Computed values

Q: What does HSE give for NbIrS4 in Pmn21?
A: The calculated electronic band gap is 0.87 eV.

Q: What does HSE give for BaZrV2O8 in P-3m1?
A: The calculated electronic band gap is 4.55 eV.

Task: estimate the r²SCAN+D3(BJ)-ATM result for a (100) slab of K2NiF4-type Ba2ZrO4 (4.2 Å slab).
Answer: calculated electronic band gap 3.25 eV

Q: What does HSE give for Ra2MnPuO6 in Fmmm?
A: The calculated electronic band gap is 2.81 eV.

Q: What does r²SCAN give for CoSn2 (cobalt distannide) in Fm-3m?
A: The calculated electronic band gap is 0.00 eV.

Task: estimate the r²SCAN result for LaCdB5O10 in P21/c.
Answer: calculated electronic band gap 5.24 eV

Q: What does HSE give for NaSr2InCl8 in P2/m?
A: The calculated electronic band gap is 4.84 eV.

Task: estimate the HSE result for YAgW2O8 in P1.
Answer: calculated electronic band gap 3.49 eV

Q: What does DD-RSH-CAM with spin-orbit coupling give for spinel MgIn2O4 in Fd-3m?
A: The calculated electronic band gap is 5.00 eV.

Task: estimate the HSE result for InUCl6 in R-3.
Answer: calculated electronic band gap 2.36 eV

Q: What does HSE give for KPSeS2 in Immm?
A: The calculated electronic band gap is 2.19 eV.

Q: What does r²SCAN give for AgAl3O5 in P-1?
A: The calculated electronic band gap is 1.95 eV.

Q: What does HSE give for BaPr2CuO5 in P4/mbm (remark: 4f levels left out)?
A: The calculated electronic band gap is 3.60 eV.

Task: estimate the GGA-PBEsol result for TlAgTe2 in I-4m2.
Answer: calculated electronic band gap 0.00 eV
Experiment gives TlAgTe2 (phase not stated) a band gap of 0.6 eV.

Q: What does HSE give for the (10-10) surface of TiRuP in P-62m (5.4 Å film)?
A: The calculated electronic band gap is 0.00 eV.
In experiments on bulk TiRuP (P-62m), the band gap is 0 eV (a metal, no gap).

Q: What does DFT-LDA give for Sr2AuO2F in R-3m?
A: The calculated electronic band gap is 2.47 eV.

Task: estimate the LAK result for FeAlSn in I4mm (+2.25% biaxial strain in the (001) plane).
Answer: calculated electronic band gap 0.00 eV

Q: What does r²SCAN give for K2NiF4-type C2S?
A: The calculated electronic band gap is 4.92 eV.

Task: estimate the HSE result for Nd6O7Se2 in P2/m (remark: 4f levels left out).
Answer: calculated electronic band gap 2.74 eV

Task: estimate the GGA-PBEsol result for Pd2Ir3Ni2 in R3m (on the lattice of Pd2Co3Ni2).
Answer: calculated electronic band gap 0.00 eV

Q: What does DFT-LDA give for HfSn4S6Se4 in P3m1 (+1.5% equibiaxial strain in (0001))?
A: The calculated electronic band gap is 0.41 eV.

Task: estimate the r²SCAN+U result for BiFeO(AsO4) in P-1.
Answer: calculated electronic band gap 2.27 eV

Task: estimate the HSE result for V5NbC2N4 in Amm2.
Answer: calculated electronic band gap 0.00 eV

Q: What does HSE give for CsCrP2SeS6 in C2?
A: The calculated electronic band gap is 3.07 eV.

Q: What does r²SCAN give for Pt3P2 in Cmcm (no spin)?
A: The calculated electronic band gap is 0.00 eV.

Task: estimate the DFT-LDA result for V2PtS4Se2 in P3m1 (using the Sn2PtS4Se2 cell parameters).
Answer: calculated electronic band gap 0.00 eV

Q: What does HSE give for Cs2SnAs2Se9 in P21?
A: The calculated electronic band gap is 1.43 eV.
In experiments on Cs2SnAs2Se9 (monoclinic), the band gap is 1.45 eV.

Task: estimate the HSE result for C28H32N2O4S4 in P-1.
Answer: calculated electronic band gap 4.52 eV

Q: What does HSE give for Tl5TaS4Cl2 in Amm2?
A: The calculated electronic band gap is 2.41 eV.

Q: What does HSE give for Co3Si in Pmmn?
A: The calculated electronic band gap is 0.00 eV.
Measurements on Co3Si (phase not stated) find a band gap of 0 eV (metallic, no gap).

Task: estimate the DD-r²SCANH with spin-orbit coupling result for AgCd2InS4 in I-42m.
Answer: calculated electronic band gap 2.14 eV

Task: estimate the HSE result for Cu2VO3(PO4) in Cm.
Answer: calculated electronic band gap 3.60 eV